formula	unit cell volume (experimental)
C10H8N3O6V (C2, Z = 2, 293 K, diffraction)	577.6 Å³, or 10.31 Å³ per atom
HfCo (Pm-3m, Z = 1, diffraction)	31.67 Å³, or 15.84 Å³ per atom
CsGdCdTe3 (Cmcm, 24 atoms per cell, 293 K, diffraction)	895 Å³, or 37.29 Å³ per atom
GdHg (Pm-3m, 2 atoms per cell, diffraction)	51.44 Å³, or 25.72 Å³ per atom
Pb2SnO4 (Pb3O4 type, P42/mbc, Z = 4)	479 Å³, or 17.11 Å³ per atom
InNi3N (Pm-3m, Z = 1, powder)	57.6 Å³, or 11.52 Å³ per atom
AgZn (β, CsCl type, Pm-3m, 2 atoms per cell)	31.26 Å³, or 15.63 Å³ per atom
PdI2O6 (Pbca, 36 atoms per cell, 293 K, diffraction)	531.3 Å³, or 14.76 Å³ per atom
Nd2O3 (P321, Z = 1, diffraction)	76.75 Å³, or 15.35 Å³ per atom
ThCl4 (I41/amd, Z = 4, diffraction)	537.6 Å³, or 26.88 Å³ per atom
PoO2 (Fm-3m, Z = 4, diffraction)	179.1 Å³, or 14.93 Å³ per atom
SmFeO3 (orthorhombic perovskite, Pnma, Z = 4, 300 K, Pbnm setting, powder XRD)	232.9 Å³, or 11.64 Å³ per atom
BeS (zinc blende, F-43m, Z = 4, 298 K, X-ray diffraction)	115 Å³, or 14.38 Å³ per atom
PdO (tetragonal, P42/mmc, Z = 2)	49.1 Å³, or 12.28 Å³ per atom
Na2MgAlF7 (Imma, Z = 4, diffraction)	512 Å³, or 11.64 Å³ per atom
RbB3O5 (P212121, Z = 4, diffraction)	445.9 Å³, or 12.39 Å³ per atom
W (β-W, Pm-3n, 8 atoms per cell)	125 Å³, or 15.62 Å³ per atom
CdAl2Se4 (I-4, Z = 2)	349.2 Å³, or 24.95 Å³ per atom
Co2Ge (NiAs type, P63/mmc, Z = 2, composition may deviate from nominal)	66.88 Å³, or 11.15 Å³ per atom
CaB6 (CaB6 type, Pm-3m, Z = 1)	71.99 Å³, or 10.28 Å³ per atom
C7H8ClCuN3O2 (P-1, Z = 2, 193 K, diffraction)	442 Å³, or 10.04 Å³ per atom
TiCl3 (P3112, Z = 6, diffraction)	568.1 Å³, or 23.67 Å³ per atom
CePO4 (hexagonal, P6222, 18 atoms per cell)	279.2 Å³, or 15.51 Å³ per atom
AgCl (NaCl type, Fm-3m, Z = 4)	171.9 Å³, or 21.48 Å³ per atom